CaCu3Fe2Sb2O12 in Pn-3, at 300 K / r2SCAN+U / median free path (heat carriers) 60 nm / median speed (heat carriers) 3.8 km/s / median lifetime (heat carriers) 13 ps
La10Os2Br15 in P-1 / r2SCAN+rVV10 / energy above hull 10 meV/atom / cohesive energy 4.83 eV/atom / density 5.14 g/cm³ / formation energy with spin-orbit coupling -1.799 eV/atom
orthorhombic TmPdAs in Pnma, conduction-band electrons / r2SCAN with spin–orbit coupling (remark: The undoped crystal's own electrons and holes change the coefficient by 10 μV/K or more up to 10¹⁹ per cm³ at 300 K, up to 10²⁰ at 600 K and up to 10²⁰ at 900 K, and the second set's often at heavier doping and lower temperature too. Those values hang on the gap, and on giving electrons and holes the same relaxation time. r2SCAN usually makes a gap too narrow. In the DFT code and without spin-orbit coupling, HSE06 gives these bands no gap) / highest power factor over relaxation time (300 K) 15 ×10¹⁰ W/(m K² s) / highest power factor over relaxation time (600 K) 40 ×10¹⁰ W/(m K² s) / highest power factor over relaxation time (900 K) 64 ×10¹⁰ W/(m K² s)
Hf2RuPdBi2 in I-42d, C on Bi's site / r2SCAN with HSE06 band edges (remark: further charges may be stable) / transition level above valence band (+2/+1) 0.17 eV / transition level below conduction band (+2/+1) 0.38 eV / transition level above valence band (+1/0) 0.45 eV / transition level below conduction band (+1/0) 0.10 eV
Ca6InGa2 in Immm / r²SCAN / volume 31.4 Å³ per atom
rhombohedral BaMg$_2$Ag$_2$Sn$_2$ in R$\bar{3}$m / r²SCAN / interband ε2 (0.5 eV) 4.7 / interband ε2 (0.75 eV) 5.8 / interband ε2 (1 eV) 8.8 / interband ε2 (1.25 eV) 12 / interband ε2 (1.5 eV) 16 / interband ε2 (2 eV) 16
monoclinic AgHg$_2$Br$_6$ in C2/c / r2SCAN+rVV10 / energy of formation -0.41 eV per atom
Sn2O3 in R-3 / HSE06 / calculated band gap 3.21 eV
Ba4ZrTi3O12 in I4mm, Zr 3d5/2 core level / HSE06 / binding energy from the valence band top 177.88 eV
orthorhombic MnCo$_3$ in Pmmn / r²SCAN / magnetisation 2.23 T / spin polarisation at Fermi level -69 % [experiment: Co0.75Mn0.25 (alloy, Fm-3m): saturation moment per atom 0.5 μB (magnetisation)]
tetragonal CaAg$_4$Al$_2$ in I4/mmm / r²SCAN / colour CIELAB (L*) 83 / colour CIELAB (a*) 4 / colour CIELAB (b*) -3 / colour CIELAB (C*) 4
cubic Zn$_4$OS$_3$ in P$\bar{4}$3m / r2SCAN shifted to the HSE06 gap / direct absorption at 589 nm 0.00 per μm / efficiency of an ideal solar cell 0.5 μm thick by direct absorption 15.8 %
orthorhombic Mn$_3$Pt$_7$Au$_2$ in C222$_1$ / r²SCAN / energy of formation -0.43 eV per atom
RbAuC2 in P42/mmc / HSE06 / hole mass (harmonic mean over directions) 0.789 m_e
Sr2ThF8 in I4/mmm / r²SCAN / volume 17.6 Å³ per atom
orthorhombic LiMgLa$_2$Ir$_2$Si$_4$ in C222 / HSE06 (remark: doubtful: it includes the strain energy of another functional's geometry) / energy of formation -0.79 eV per atom